[r²SCAN] Sc₂ReSi₂ (#127): imaginary dielectric function ε_2 (interband only) at 3 eV = 13, imaginary dielectric function ε_2 (interband only) at 5 eV = 8.3
[r2SCAN + spin-orbit coupling] BaMgF₄ (#36), valence-band holes (remark: The holes are so heavy that they may hop rather than move in bands, which the calculation assumes): Seebeck coefficient (1e+18 cm⁻³ doping, 300 K) = 860 uV/K, Seebeck coefficient (1e+19 cm⁻³ doping, 300 K) = 661 uV/K, Seebeck coefficient (1e+20 cm⁻³ doping, 300 K) = 463 uV/K, Seebeck coefficient (1e+21 cm⁻³ doping, 300 K) = 264 uV/K
[r2SCAN+rVV10] C₁₀H₁₈O₆ (#14): effective mass of electrons = 1.00 m_0
[r2SCAN+rVV10] MnSe₅ (#10): avg. spin mag. moment per Mn (own + induced) = 3 μ_B
[r2SCAN+rVV10] BaGa2I8 (C2/m): average Bader volume of Ba = 31.0 Å³, average Bader volume of Ga = 15.2 Å³, average Bader volume of I = 51.0 Å³
[PET-OMAD-S (machine-learned potential)] VRu₂Zn (#123), at 16 GPa: lowest ω_opt(Γ) (< 0 if imaginary) = 161.9 cm-1
[r2SCAN+rVV10] W (100) (Im3̄m) deposited on Cr (100) (Im3̄m): W_sep = 3.97 J/m2, shortest film–substrate distance = 2.36 angstrom
[EAM (force field)] Ta₄W₂TiAl (#123), 1 + 1 superlattice (remark: doubtful: it relaxed to a cell whose proportions differ from the given one's by over 8%): bulk elastic modulus = 171 GPa
[r2SCAN with HSE06 band edges] PbZrO3 (Pbam), Pb vacancy, site 4h at 0.19 0.12 0.5, in the growth that favours it most (remark: further charges may be stable; The perfect crystal gains by a distortion that a defect or a carrier set off in another calculation, so it is probably unstable at 0 K, and these numbers are for the undistorted form): defect formation enthalpy with the Fermi energy at midgap = 0.04 eV
[r2SCAN + spin-orbit coupling] Ag₂CdGeO₄ (#82) (remark: The undoped crystal's own electrons and holes change the coefficient by 10 μV/K or more up to 10²⁰ per cm³ at 300 K, up to 10²⁰ at 600 K and up to 10²¹ at 900 K, and the second set's often at heavier doping and lower temperature too. Those values, of which some even have their sign reversed, hang on the overlap, and on giving electrons and holes the same relaxation time. r2SCAN can close a real gap. HSE06 gives these bands a gap of 0.83 eV): intrinsic Seebeck coefficient along the a axis at room temperature = -5 uV/K, intrinsic Seebeck coefficient along the a axis at 600 K = -25 uV/K, intrinsic Seebeck coefficient along the a axis at 900 K = -43 uV/K, thermopower S (undoped, c direction, 300 K) = -57 uV/K, thermopower S (undoped, c direction, 600 K) = -82 uV/K, thermopower S (undoped, c direction, 900 K) = -93 uV/K
[r2SCAN-L] Ba₆S₅Te (#12): hole effective mass (harmonic mean over directions) = 0.789 m_0
[r2SCAN + spin-orbit coupling] La₂N₂S (#15): valence-band spin splitting Δ_v = 0.00 meV, valence-band spin-splitting coefficient α = 0.00 eV Å, energy separation of the spin-split conduction bands = 0.00 meV, conduction band spin splitting parameter α_c = 0.00 eV Å
[r²SCAN] Mg2Co2Si (P4/mbm): Fermi-level DOS projected onto Co 3d orbitals (per eV per Co atom) = 1.29, Fermi-level DOS projected onto Si 3p orbitals (per eV per Si atom) = 0.31
[r²SCAN] GdAuAs₂ (#62), gadolinium-155 Mössbauer spectra: Gd isomer shift relative to the SmPd₃ source = 0.63 mm/s, electric quadrupole interaction parameter eQV_zz for gadolinium = 2.77 mm/s, V_zz(Gd) = 6.29 ×10²¹ V/m², EFG asymmetry parameter η at the Gd site = 0.13
[GGA-PBEsol] Zr3TaW8 (P3m1): volume = 17.9 Å3/atom
[HISS] Ba₄Pt (#221), +0.75% biaxial strain in the (001) plane: near-Fermi-level density of states (DOS, window half-width ≈ 0.2 eV) = 0.744 states/eV per atom, E(ε) − E(0) = 0.535 meV per atom, direction-averaged in-plane stress σ_ip (positive for tension) = 0.243 GPa
[HSE06 + spin-orbit coupling] YZnGe (P63/mmc): intrinsic Seebeck coefficient along the a axis at 600 K = -16 uV/K, intrinsic Seebeck coefficient along the a axis at 900 K = -23 uV/K, thermopower S (undoped, c direction, 300 K) = -3 uV/K, thermopower S (undoped, c direction, 600 K) = -3 uV/K, thermopower S (undoped, c direction, 900 K) = -2 uV/K
[r²SCAN] Ca₂Au₅Ga₃ (#36): Fermi-level DOS projected onto Ca 3d orbitals (per eV per Ca atom) = 0.34, Fermi-level DOS projected onto Au 5d orbitals (per eV per Au atom) = 0.081, Fermi-level DOS projected onto Ga 4s orbitals (per eV per Ga atom) = 0.062, Fermi-level DOS projected onto Ga 4p orbitals (per eV per Ga atom) = 0.53
[r²SCAN] Cr3PdN (P-4m2): N(E_F) = 0.58 per eV per atom
[r²SCAN] Cs₂KMg₂F₇ (#139): bulk elastic modulus = 46 GPa
[r²SCAN] B8 MgTe: volume = 26.3 Å3/atom; vs observed: MgTe (P63mc): volume = 32.42 Å³/atom (diffraction)
[r²SCAN] Sc₃Os₃Ge₂B (#174): magnetization M = 0.00 Bohr magnetons per atom
[HSE06+D3] BaSn₂Br₆ (#162): calculated minimum direct band gap = 3.32 eV, calculated E_g (with SOC) = 3.23 eV, mass density = 4.27 g/cm3, formation energy with respect to competing phases = 78 meV per atom
[Boltzmann equation in r2SCAN] Li2GeO3 (Cmc21): wave-like tunneling fraction of the lattice thermal conductivity at room temperature from the Boltzmann transport equation with r2SCAN = 3.00 %, ratio of largest to smallest principal lattice thermal conductivity at room temperature from the phonon Boltzmann equation at the r²SCAN level = 1.74, lattice thermal conductivity along the least conductive direction at room temperature (BTE, r2SCAN) = 9.86 W/(m K), mean phonon Γ/ω at room temperature (r2SCAN BTE) = 1.40 %, average lattice thermal conductivity at room temperature (r2SCAN) = 13.0 W/(m K)
[vdW-DF] NbP2 (C2/m): volume = 16.9 Å3/atom
[r2SCAN+rVV10] Rb₃Pb₂NpS₆ (#12): energy separation to the next valence band of the same spin = 0.14 eV
[HSE] bixbyite In2O3 (Ia-3), Mg on In's site next to Zn on In's site (remark: the host may rearrange around Mg_In–Zn_In(+1)): E(+1/0) - E_VBM = 0.60 eV, E_CBM - E(+1/0) = 2.01 eV
[r²SCAN] GaPu₃S₆ (#36): magnetic polarization J = 0.72 T
[BEEF-vdW] WSiGe (P3212): lowest ω_opt(Γ) (< 0 if imaginary) = 121.2 cm-1
[r²SCAN] LiMg₂Ag (#225): wavelength of the dip in R(λ) = 550 nm, minimum reflectance of the dip = 14 %
[r2SCAN+U+rVV10] Al₂TiBr₈ (#15): per-atom electron population of the occupied Al(3p) states = 1.6, per-atom electron population of the occupied Ti(3d) states = 2.6, occupied Ti 3d band center relative to the valence band maximum = -1.00 eV, per-atom electron population of the occupied Br(4p) states = 5.4, occupied Br 4p band center relative to the valence band maximum = -3.26 eV
[r2SCAN+rVV10] K₂InBiO (#11): energy above the hull (EAH) = 70 meV per atom, cohesive energy = 2.95 eV per atom, mass density = 4.69 g/cm3, formation energy with SOC = -0.970 eV per atom